Calculated properties

Ba₃CaSr₃ in #12 by r²SCAN => mean Bader basin volume (Ba) 55.5 Å³, mean Bader basin volume (Sr) 60.9 Å³, mean Bader basin volume (Ca) 81.9 Å³
CdI₈Li₆ in #225 by r²SCAN+rVV10 shifted to the HSE06 gap => refractive index at long wavelengths 2.05, electronic permittivity 4.22, refractive index at 589 nm 2.12, Abbe number 22, onset of direct absorption at 1 per μm 3.40 eV, computed onset above band gap 0.15 eV
Y3Mg2Au3Zn in Amm2 by r²SCAN => field gradient Vzz (Mg) 0.35 ×10²¹ V/m², field gradient's asymmetry (Mg) 0.52, quadrupole coupling size (Mg) 1.67 MHz, highest NQR line (Mg) 0.478 MHz, field gradient Vzz (Zn) 0.53 ×10²¹ V/m², field gradient's asymmetry (Zn) 0.02
Sc4AsTe4 in C2/m by PET-OMAD-S (machine-learned potential) => volume 25.4 Å³/atom
Ba₃InPrS₆ in #167 by r²SCAN+rVV10 (remark: 4f levels left out) => energy above hull 0.0 meV/atom, density 4.77 g/cm³
elemental silicon in #96 by HSE => lattice constant a 5.642 Å, lattice constant c 6.785 Å, density 2.591 g/cm³, mean distance to the nearest neighbour 2.358 Å, shortest distance from Si to another atom 2.358 Å; vs observed: Si (P43212): a = 5.67, c = 6.79 Å (nanostructure, selected-area electron diffraction); Si (α): density = 2.33 g/cm³ (298 K)
trilithium heptaphosphide in #19 by r²SCAN => shear modulus 13.0 GPa, Young's modulus 33.5 GPa, Poisson ratio 0.29, density 2.00 g/cm³, hydrostatic bulk modulus 26.1 GPa, universal anisotropy index 0.23
Ru₅TaTi₄ in #123 by r²SCAN+SOC (remark: doubtful) => density of states within about 0.2 eV of the Fermi level 0.405 states/eV per atom